* Mg14CoFeO16 (space group Pmmm): r²SCAN+U average volume per atom 9.4 A^3/atom
* calcium metagermanate perovskite (space group Pnma): TASK calculated band-gap energy 3.56 eV
* La$_{3}$W on top of SiO$_{2}$: r²SCAN with HSE06 band edges (remark: a learned potential made the glass; doubtful) E$_{F}$ − E$_{v}$ at the interface 6.135 eV
* tetragonal Sr$_{2}$AgGa$_{7}$ (space group P$\bar{4}$m2): r2SCAN EFG tensor eigenvalue V$_{zz}$ for Sr -1.99 ×10²¹ V/m², η$_{Q}$(Sr) 0.85, absolute value of the nuclear quadrupole coupling constant of strontium 14.7 MHz, highest ν$_{NQR}$(Sr) 2.30 MHz, EFG tensor eigenvalue V$_{zz}$ for Ag -4.61 ×10²¹ V/m², η$_{Q}$(Ag) 0.00
* trigonal Cd$_{5}$BeS$_{3}$Se$_{3}$ (space group P3m1): PET-MAD-S 1.6 (machine-learned potential) (remark: without LO-TO splitting) highest optical phonon frequency at Γ 594 1/cm
* tetragonal Zr$_{2}$TaGa$_{2}$ (space group P4/mbm): r2SCAN magnitude of the Ta spin magnetic moment with spin-orbit coupling 0.43 Bohr magnetons
* monoclinic magnesium metaborate (MgB$_{2}$O$_{4}$) (space group C2/c), (4 0 $\bar{1}$) face, terminated by O over BO, from the bulk band edges: HSE06 E$_{vac}$ − E$_{CBM}$ -0.09 eV
* amorphous Ga55Zn45 oxide: r2SCAN (remark: a learned potential made the glass) DC dielectric constant 13.082
* Ti4Pd4Au (space group I4/mmm): r2SCAN real permittivity ε′ at 633 nm 6.5, optical dielectric constant (imaginary part, 633 nm) 25
* orthorhombic La$_{2}$Pt$_{3}$Zn$_{2}$ (space group Cmcm): r2SCAN worst-axis ρ$_{0λ}$ 23.4 ×10⁻¹⁶ Ω m²
* monoclinic NaAg$_{2}$AuS$_{2}$ (space group C2/m): HSE06 calculated band-gap energy 2.52 eV
* triclinic PdCrF$_{6}$ (space group P$\bar{1}$): r²SCAN+U shifted to the HSE06 gap calculated absorption edge offset above E$_{g}$ 0.04 eV, direct optical absorption onset E$_{onset}$ at 10 μm⁻¹ 2.49 eV, direct absorption coefficient at 589 nm 0.00 per μm, ideal solar cell efficiency for a 0.5 μm thick absorber with direct absorption only 15.5 %
* monoclinic BaSn(AsO$_{4}$)$_{2}$ (space group C2/m): r2SCAN second-order elastic constant C$_{11}$ 77.9 GPa, second-order elastic constant C$_{12}$ 41.5 GPa, second-order elastic constant C$_{13}$ 24.7 GPa, second-order elastic constant C$_{22}$ 184 GPa, second-order elastic constant C$_{23}$ 52.8 GPa, second-order elastic constant C$_{33}$ 110 GPa
* Rb2PtAs2 (space group Cmcm), at 300 K: r²SCAN+rVV10 phononic part of the thermal conductivity for heat flow along the crystallographic a axis 0.53 W/mK, lattice thermal conductivity along the b axis 0.52 W/mK, LTC along the c-axis 0.77 W/mK
* Li6PO5Br (space group F-43m), neutral P vacancy, 52-atom cell: HSE06 calculated largest gap near E$_{F}$ 3.458 eV, calculated HOMO-LUMO gap 1.200 eV, M$_{tot}$ per cell 5 Bohr magnetons, maximum atom-resolved spin moment 1.050 Bohr magnetons
* TmFeO3 (space group Pnma): r²SCAN+U shifted to the HSE06 gap long-wavelength refractive index 2.16, optical dielectric constant 4.69, refractive index n (λ = 589 nm) 2.24, birefringence in the long-wavelength limit 0.053, Δn at 589 nm 0.062, V$_{d}$ 19
* NaAuO2 (space group Cmcm), holes: r²SCAN + spin-orbit coupling 900 K Seebeck coefficient when doped to 1e+18 carriers per cubic centimeter 813 uV/K, 900 K Seebeck coefficient when doped to 1e+19 carriers per cubic centimeter 620 uV/K, 900 K Seebeck coefficient when doped to 1e+20 carriers per cubic centimeter 423 uV/K, 900 K Seebeck coefficient when doped to 1e+21 carriers per cubic centimeter 233 uV/K
* BiSc2RuO8 (space group Cmmm): r2SCAN mean phonon frequency ⟨ω⟩ for Bi atoms 143 1/cm, mean phonon frequency ⟨ω⟩ for Sc atoms 263 1/cm, mean phonon frequency ⟨ω⟩ for Ru atoms 274 1/cm, mean phonon frequency ⟨ω⟩ for O atoms 419 1/cm
* rhombohedral LiY$_{2}$TaO$_{6}$ (space group R3): r2SCAN absolute value of the nuclear quadrupole coupling constant of tantalum 702 MHz, highest ν$_{NQR}$(Ta) 150 MHz
* Li2ZnSnSe4 (space group Pc): r2SCAN average volume per atom 24.9 A^3/atom [measured: volume 24.45 Å³/atom (296 K, diffraction)]
* CaMnIn4Se8 (space group R3m), S substituting for Se (next to 4 In), 1 in 16: MACE-MPA-0 (machine-learned potential) substitution energy E$_{sub}$ 0.03 eV
* tetragonal TaVRu$_{2}$ (space group P4/mmm): PBEsol lowest zone-centre optic mode frequency (negative when imaginary) 99.87 1/cm
* monoclinic potassium indium pyrophosphate (KInP$_{2}$O$_{7}$) (space group P2$_{1}$/c): r2SCAN rms atomic displacement of potassium per Cartesian direction at 0 K 0.067 Å, rms atomic displacement of indium per Cartesian direction at 0 K 0.034 Å, rms atomic displacement of phosphorus per Cartesian direction at 0 K 0.042 Å, rms atomic displacement of oxygen per Cartesian direction at 0 K 0.063 Å
* rhombohedral Sr$_{4}$MgRe$_{2}$O$_{12}$ (space group R$\bar{3}$m): HSE06 calculated band-gap energy 3.20 eV
* triclinic C$_{8}$H$_{14}$F$_{3}$PS (space group P$\bar{1}$): r²SCAN+rVV10 shifted to the HSE06 gap long-wavelength refractive index 1.66, optical dielectric constant 2.76, refractive index n (λ = 589 nm) 1.68, birefringence in the long-wavelength limit 0.123, Δn at 589 nm 0.136, V$_{d}$ 40
* RbAcS2 (space group P63/mmc): optB86b-vdW formation energy per atom -2.05 eV per atom
* polar orthorhombic zirconium(IV) oxide, Ga incorporated on the Zr sublattice (Ga$_{Zr}$), in the growth environment that most promotes this defect: r²SCAN with HSE06 band edges (remark: further charges may be stable) midgap formation energy 0.80 eV
* tetragonal PtIrAl$_{2}$ (space group I$\bar{4}$m2): SevenNet-l3i5 (machine-learned potential) formation energy per atom -0.83 eV per atom
* Cs6Au2Br3Cl (space group C2/m): r²SCAN+rVV10 energy above hull (E$_{hull}$) 67 meV/atom, E$_{coh}$ 2.96 eV per atom, ρ 4.45 g/cc, formation energy per atom including spin-orbit coupling -1.438 eV per atom
* cubic Co$_{2}$HfIn (space group Fm$\bar{3}$m): r2SCAN plasma energy 3.74 eV, v$_{F}$,rms 5.54 ×10⁵ m/s, bulk resistivity × electron mean free path 20.3 ×10⁻¹⁶ Ω m²
* BaLa2ZnS5 (space group I4/mcm): r²SCAN shifted to the HSE06 gap calculated absorption edge offset above E$_{g}$ 0.82 eV, direct optical absorption onset E$_{onset}$ at 10 μm⁻¹ 3.58 eV, direct absorption coefficient at 589 nm 0.00 per μm, ideal solar cell efficiency for a 0.5 μm thick absorber with direct absorption only 4.6 %
* hexagonal Nb$_{4}$InB$_{2}$P (space group P$\bar{6}$m2): PBEsol C33 311.6 GPa, C44 144.1 GPa, Hill-averaged Poisson ratio 0.246, v$_{L}$ (polycrystal) 6.604 km/s, v$_{t}$ (polycrystal) 3.834 km/s, Θ$_{D}$ (elastic) 513.2 K